1. NaTaS$_2$ [P6$_3$/mmc], pH: 7: a Pourbaix diagram (r2SCAN, with tabulated energies of ions and oxides) driving force to decompose in water at pH 7 and 0 V 0.54 eV per atom, share of its atoms other than O and H that dissolve or leave as gas at pH 7 and 0 V 75 %, volume of the solids with oxygen that it turns into at pH 7 and 0 V, over its own 0.6